First-principles data

| Compound | Space group | System | Method | Remark | Result | experiment |
|---|---|---|---|---|---|---|
| Cu2 Ni1 Pd1 | P4/mmm, No. 123 | - | DFT (r2SCAN) | - | magnitude of the Pd quadrupole coupling constant 8.02 MHz; highest nuclear quadrupole resonance frequency of palladium 2.41 MHz; electric field gradient Vzz at Cu -0.44 ×10²¹ V/m²; EFG asymmetry (Cu) 0.00; magnitude of the Cu quadrupole coupling constant 2.33 MHz; highest nuclear quadrupole resonance frequency of copper 1.16 MHz | - |
| C6H10N3O6PZn | P-1 | electrons | r²SCAN+SOC | The electrons are so heavy that they may hop rather than move in bands, which the calculation assumes | Seebeck coefficient S at T = 900 K and doping concentration 1e+18 cm⁻³ -786 uV/K; Seebeck coefficient S at T = 900 K and doping concentration 1e+19 cm⁻³ -588 uV/K; Seebeck coefficient S at T = 900 K and doping concentration 1e+20 cm⁻³ -389 uV/K; Seebeck coefficient S at T = 900 K and doping concentration 1e+21 cm⁻³ -190 uV/K | - |
| PrSCl | P4/nmm | - | DFT-PBEsol | - | magnetization M 0.67 μ_B/atom | - |
| colquiriite-type LiSrAlF6 | - | - | PBE+D3 | - | B0 62 GPa | - |
| La4 S2 Se1 Sn1 | P2/m, No. 10 | - | r²SCAN+rVV10 | - | stiffness coefficient c11 119 GPa; stiffness coefficient c12 39.1 GPa; stiffness coefficient c13 53.4 GPa; stiffness coefficient c22 119 GPa; stiffness coefficient c23 55.2 GPa; stiffness coefficient c33 102 GPa | - |
| SnTeSe | P3m1 | - | HSE06+D3(BJ) | - | computed band-gap energy 0.00 eV | - |
| Am1 I4 O12 Pd1 | P1, No. 1 | - | DFT (r2SCAN) | - | cohesive energy per atom 3.21 eV/atom; ρ_calc 5.98 g cm⁻³; formation enthalpy with spin-orbit coupling -0.677 eV/atom | - |
| C7H7ClN2 | Cc, No. 9 | - | r²SCAN+rVV10 | - | average volume per atom 10.0 Å3/atom | volume 10.54 Å³/atom (293 K, diffraction) |
| Ag3 Ca4 Ga1 | P4/mmm, No. 123 | - | DFT (r2SCAN) | - | electric field gradient Vzz at Ga -4.32 ×10²¹ V/m²; EFG asymmetry (Ga) 0.00; magnitude of the Ga quadrupole coupling constant 17.8 MHz; highest nuclear quadrupole resonance frequency of gallium 8.92 MHz | - |
| Cu2 Mn1 S4 Sb1 | I-42m, No. 121 | - | DFT (r2SCAN) | has imaginary modes; may be too low, without LO-TO splitting | maximum phonon wavenumber 313 cm^-1 | - |
| interface between BaSi and Si(111), with S segregated at the interface | - | - | DFT (r2SCAN) | - | interfacial energy -0.27 J/m2 | - |
| Mo3 Si4 U2 | P21/c, No. 14 | - | DFT (r2SCAN) | - | absolute value of the spin moment μS at the U site (SOC included) 1.77 Bohr magnetons; total spin magnetic moment with spin-orbit coupling 3.86 μB per formula unit | - |
| SnZnAlOx glass (Sn:Zn:Al = 50:34:16) | - | - | r²SCAN+rVV10 | a learned potential made the glass | mean Born effective charge of aluminum 2.95 e; mean Born effective charge of oxygen -2.02 e; mean Born effective charge of tin 3.97 e; mean Born effective charge of zinc 2.21 e | - |
| Pd1 Sc2 Si3 | Pmmn, No. 59 | - | DFT (r2SCAN) | - | ρ_calc 4.57 g cm⁻³; decomposition energy ΔEd (compound minus competing phases) 71 meV/atom; cohesive energy per atom 5.13 eV/atom; N(EF) 0.44 per eV per atom | - |
| Ir1 Ni3 O5 | Cmcm, No. 63 | - | r²SCAN+U | the magnetic order is undecided | maximum atomic magnetic moment μ_max 1.59 Bohr magnetons; saturation magnetization 0.00 T; abs(P(EF)) 0.00 %; energy advantage of parallel spin alignment over the best alternative arrangement -1 meV per magnetic atom | - |
| Gd1 O2 | C2/m, No. 12 | - | DFT (r2SCAN) | - | magnetization M 0.00 μ_B/atom | - |
| Pt2 Sn4 Sr3 | C2/m, No. 12 | - | DFT (r2SCAN) | - | absorption cross section per unit volume of a small sphere in water from 400 to 700 nm 17 μm²/μm³; absorption cross section per unit volume of a small sphere in water from 700 to 1350 nm 5.7 μm²/μm³ | - |
| La3 Ru1 Zn1 | P-1, No. 2 | - | DFT (r2SCAN) | - | B0 36 GPa | - |
| CuCdGaS3 | Cm | - | r²SCAN+SOC | The undoped crystal's own electrons and holes change the coefficient by 10 μV/K or more up to 10¹⁸ per cm³ at 600 K and up to 10¹⁹ at 900 K, and the second set's often at heavier doping and lower temperature too. Those values, of which some even have their sign reversed, hang on the gap, and on giving electrons and holes the same relaxation time. r2SCAN usually makes a gap too narrow. HSE06 gives these bands a gap of 1.42 eV | thermopower S (undoped, T = 600 K) -296 uV/K; thermopower S (undoped, T = 900 K) -206 uV/K | - |
| Ag1 Cu2 P1 Te4 | Ama2, No. 40 | - | PET-OMat-S (machine-learned potential) | - | ΔHf 0.03 eV/atom | - |
| F6 K1 Pu1 Rb2 | C2/m, No. 12 | - | r²SCAN+U | - | magnetic moment on the plutonium atom 4.37 Bohr magnetons | - |
| Ca2 Cu1 F2 O2 | I4/mmm, No. 139 | calculated at 300 K | DFT (r2SCAN) | - | median mean free path of heat-carrying phonons 10 nm; median group velocity of heat-carrying phonons 3.8 km/s; median relaxation time τ of the heat carriers 2.7 ps | - |
| AlVO4 | Cmcm | - | DFT (r2SCAN) | - | αh 2.67; E_bind of the hole polaron 254 meV; hole polaron effective mass 3.6 m_e; mean LO phonon frequency ωLO 92 meV | - |
| beta-Si3N4 | P63/m | Sn on Si's site | DFT (r2SCAN) | - | transition level ε(0/2-) measured from the VBM 3.55 eV | - |
| Au1 Cu1 P2 Sr2 | P-6m2, No. 187 | - | MS0 | - | near-Fermi-level density of states (DOS, window half-width ≈ 0.2 eV) 0.148 states/eV per atom | - |
| Co6Sn5B2 | P-62m | - | DFT (r2SCAN) | metallic, and in good metals electrons carry most of the heat | K/G 1.76; longitudinal wave speed cL 5.60 km/s; transverse wave speed cT 3.18 km/s; mean sound speed 3.54 km/s; TD 439 K; theoretical minimum κL 1.2 W/(m K) | - |
| Cr1 Na4 Sc3 Te8 | R-3m, No. 166 | - | r²SCAN+rVV10 | - | convex hull distance ΔE_hull 20 meV/atom; cohesive energy per atom 3.79 eV/atom; ρ_calc 4.84 g cm⁻³; formation enthalpy with spin-orbit coupling -1.218 eV/atom | - |
| Ag1 F6 Rb1 Tc1 | P-31c, No. 163 | - | DFT (r2SCAN) | - | convex hull distance ΔE_hull 42 meV/atom; cohesive energy per atom 4.04 eV/atom; ρ_calc 4.77 g cm⁻³ | - |
| Cu1.75P0.25O | Pn-3m | random alloy | DFT (r2SCAN) | The cell didn't keep the structure that is given, since its atoms moved up to 1.4 Å from their sites, so its values are those of a distorted form | ΔHf -0.45 eV/atom | - |
| N1 Sc2 | R-3m, No. 166 | - | r²SCAN with the coupling to phonons | - | Sommerfeld coefficient γ (r2SCAN, SOC-corrected where applicable) 7.33 mJ/(mol K²) | - |
| Ruddlesden-Popper Ba2SnO4 (001) | I4/mmm, No. 139 | - | band alignment (HSE06, as a correction to r²SCAN) | - | conduction-band discontinuity ΔEC relative to cubic SiC at the HSE06 level 3.99 eV; hole barrier height Φh from cubic-phase SiC (HSE06) -1.85 eV; lower of the HSE06 electron and hole injection barriers from cubic SiC at the lowest-energy surface -1.85 eV | - |
| BaSrF2 | R-3m | at 300 K | DFT (r2SCAN) | metallic, and in good metals electrons carry most of the heat; the lattice part leaves out scattering by electrons, so may be too high | lattice component of thermal conductivity (κl) 4.4 W/(m K); lattice thermal conductivity κ_pure of isotopically pure material 4.4 W/(m K); phonon thermal conductivity for a grain size of 100 nm 2.8 W/(m K); thermal diffusivity due to phonons 3.2 mm²/s; volumetric heat capacity at constant volume 1.39 MJ/(m³ K); anharmonic phonon linewidth as a percentage of phonon frequency (weighted by heat capacity) 2.4 | - |